Formula; Space group; observed; Theory; Result
O8 Ru3 Ti1; Immm, orthorhombic; -; DFT-r2SCAN; "direction-averaged coefficient of linear thermal expansion (CLTE) at room temperature 4.8 ppm/K; linear thermal expansivity α averaged over the range 300–1000 K 6.1 ppm/K; fully quasi-harmonic thermal expansion coefficient at room temperature 4.9 ppm/K; thermodynamic Gruneisen parameter (300 K) 1.21; thermal pressure coefficient γ_V at room temperature 3.5 MPa/K; volumetric expansion from zero-point vibrations relative to the static lattice 0.65 % of volume"
Pd4 Sc5 Si6; Immm, orthorhombic; -; DFT-r2SCAN; "direction-averaged coefficient of linear thermal expansion (CLTE) at room temperature 10.3 ppm/K; linear thermal expansivity α averaged over the range 300–1000 K 11.1 ppm/K; fully quasi-harmonic thermal expansion coefficient at room temperature 10.8 ppm/K; thermodynamic Gruneisen parameter (300 K) 1.75; thermal pressure coefficient γ_V at room temperature 3.9 MPa/K; volumetric expansion from zero-point vibrations relative to the static lattice 0.54 % of volume"
Al16 Pd7 Sc6; Fm-3m, cubic; -; DFT-r2SCAN; "direction-averaged coefficient of linear thermal expansion (CLTE) at room temperature 11.6 ppm/K; linear thermal expansivity α averaged over the range 300–1000 K 12.5 ppm/K; fully quasi-harmonic thermal expansion coefficient at room temperature 12.3 ppm/K; electronic component α_e of the coefficient of thermal expansion 0.1 ppm/K; thermodynamic Gruneisen parameter (300 K) 1.82; thermal pressure coefficient γ_V at room temperature 4.2 MPa/K"
zinc blende CdTe; F-43m, cubic; linear thermal expansion coefficient = 5 10⁻⁶/K (300 K), Grüneisen parameter = -0.85 (zincblende, low-temperature limit, from thermal expansion); r2SCAN+rVV10; "direction-averaged coefficient of linear thermal expansion (CLTE) at room temperature 4.4 ppm/K; linear thermal expansivity α averaged over the range 300–1000 K 4.6 ppm/K; fully quasi-harmonic thermal expansion coefficient at room temperature 4.6 ppm/K; thermodynamic Gruneisen parameter (300 K) 0.48; thermal pressure coefficient γ_V at room temperature 0.55 MPa/K; volumetric expansion from zero-point vibrations relative to the static lattice 0.26 % of volume"
Co1 Si1 Zr1; Pnma, orthorhombic; -; DFT-r2SCAN; "direction-averaged coefficient of linear thermal expansion (CLTE) at room temperature 7.7 ppm/K; linear thermal expansivity α averaged over the range 300–1000 K 8.2 ppm/K; fully quasi-harmonic thermal expansion coefficient at room temperature 8.0 ppm/K; electronic component α_e of the coefficient of thermal expansion -0.1 ppm/K; thermodynamic Gruneisen parameter (300 K) 1.43; thermal pressure coefficient γ_V at room temperature 3.6 MPa/K"
chalcopyrite-type ZnGeP2; -; linear thermal expansion coefficient = 5 10⁻⁶/K (tetragonal, single crystal, along c); DFT-r2SCAN; "direction-averaged coefficient of linear thermal expansion (CLTE) at room temperature 6.4 ppm/K; linear thermal expansivity α averaged over the range 300–1000 K 7.3 ppm/K; fully quasi-harmonic thermal expansion coefficient at room temperature 6.5 ppm/K; thermodynamic Gruneisen parameter (300 K) 0.87; thermal pressure coefficient γ_V at room temperature 1.6 MPa/K; volumetric expansion from zero-point vibrations relative to the static lattice 0.50 % of volume"
Ba2 Mo1 O5; Pna2_1, orthorhombic; -; DFT-r2SCAN; "direction-averaged coefficient of linear thermal expansion (CLTE) at room temperature 15.6 ppm/K; thermodynamic Gruneisen parameter (300 K) 1.31; thermal pressure coefficient γ_V at room temperature 2.8 MPa/K; volumetric expansion from zero-point vibrations relative to the static lattice 0.50 % of volume; average atomic volume at room temperature 15.72 A^3/atom; crystal density (300 K) 5.95 g cm⁻³"
omega-Ti; -; "linear thermal expansion coefficient = 8.36 10⁻⁶/K (polycrystal, 300 K, X-ray diffraction); Ti (hcp, P63/mmc): Grüneisen parameter = 1.2 (293 K)"; DFT-r2SCAN; "direction-averaged coefficient of linear thermal expansion (CLTE) at room temperature 10.1 ppm/K; linear thermal expansivity α averaged over the range 300–1000 K 10.5 ppm/K; fully quasi-harmonic thermal expansion coefficient at room temperature 10.5 ppm/K; electronic component α_e of the coefficient of thermal expansion -0.1 ppm/K; thermodynamic Gruneisen parameter (300 K) 1.17; thermal pressure coefficient γ_V at room temperature 2.7 MPa/K"
L12 Mn3Ir; Pm-3m; -; DFT-r2SCAN; "direction-averaged coefficient of linear thermal expansion (CLTE) at room temperature 11.1 ppm/K; linear thermal expansivity α averaged over the range 300–1000 K 11.6 ppm/K; fully quasi-harmonic thermal expansion coefficient at room temperature 11.7 ppm/K; thermodynamic Gruneisen parameter (300 K) 1.63; thermal pressure coefficient γ_V at room temperature 4.6 MPa/K; volumetric expansion from zero-point vibrations relative to the static lattice 0.45 % of volume"
Cu1 P1 Si1 Zr1; P4/nmm, tetragonal; -; DFT-r2SCAN; "direction-averaged coefficient of linear thermal expansion (CLTE) at room temperature 10.0 ppm/K; linear thermal expansivity α averaged over the range 300–1000 K 10.8 ppm/K; fully quasi-harmonic thermal expansion coefficient at room temperature 10.5 ppm/K; thermodynamic Gruneisen parameter (300 K) 1.75; thermal pressure coefficient γ_V at room temperature 4.3 MPa/K; volumetric expansion from zero-point vibrations relative to the static lattice 0.54 % of volume"
Li3 O4 Ta1; P2/c, monoclinic; Li3 O4 Ta1 (C2/c): volume = 9.43 Å³/atom (293 K, diffraction); DFT-r2SCAN; "direction-averaged coefficient of linear thermal expansion (CLTE) at room temperature 19.6 ppm/K; fully quasi-harmonic thermal expansion coefficient at room temperature 22.0 ppm/K; thermodynamic Gruneisen parameter (300 K) 1.68; thermal pressure coefficient γ_V at room temperature 5.6 MPa/K; volumetric expansion from zero-point vibrations relative to the static lattice 1.54 % of volume; average atomic volume at room temperature 9.54 A^3/atom"
Sc2Se3; Fddd; -; DFT-r2SCAN; "direction-averaged coefficient of linear thermal expansion (CLTE) at room temperature 12.1 ppm/K; linear thermal expansivity α averaged over the range 300–1000 K 12.6 ppm/K; fully quasi-harmonic thermal expansion coefficient at room temperature 12.7 ppm/K; thermodynamic Gruneisen parameter (300 K) 1.14; thermal pressure coefficient γ_V at room temperature 1.8 MPa/K; volumetric expansion from zero-point vibrations relative to the static lattice 0.47 % of volume"
L12 Mn3Ge; Pm-3m; -; DFT-r2SCAN; "direction-averaged coefficient of linear thermal expansion (CLTE) at room temperature 19.9 ppm/K; fully quasi-harmonic thermal expansion coefficient at room temperature 22.0 ppm/K; electronic component α_e of the coefficient of thermal expansion 0.6 ppm/K; thermodynamic Gruneisen parameter (300 K) 1.66; thermal pressure coefficient γ_V at room temperature 4.7 MPa/K; volumetric expansion from zero-point vibrations relative to the static lattice 0.81 % of volume"
O4 W1 Zr1; I4_1/amd, tetragonal; -; r2SCAN+U; "direction-averaged coefficient of linear thermal expansion (CLTE) at room temperature 7.8 ppm/K; linear thermal expansivity α averaged over the range 300–1000 K 9.1 ppm/K; fully quasi-harmonic thermal expansion coefficient at room temperature 8.2 ppm/K; thermodynamic Gruneisen parameter (300 K) 2.18; thermal pressure coefficient γ_V at room temperature 6.4 MPa/K; volumetric expansion from zero-point vibrations relative to the static lattice 0.68 % of volume"
L10 MnIr; -; -; DFT-r2SCAN; "direction-averaged coefficient of linear thermal expansion (CLTE) at room temperature 9.1 ppm/K; linear thermal expansivity α averaged over the range 300–1000 K 9.8 ppm/K; fully quasi-harmonic thermal expansion coefficient at room temperature 9.6 ppm/K; electronic component α_e of the coefficient of thermal expansion 0.2 ppm/K; thermodynamic Gruneisen parameter (300 K) 2.05; thermal pressure coefficient γ_V at room temperature 5.9 MPa/K"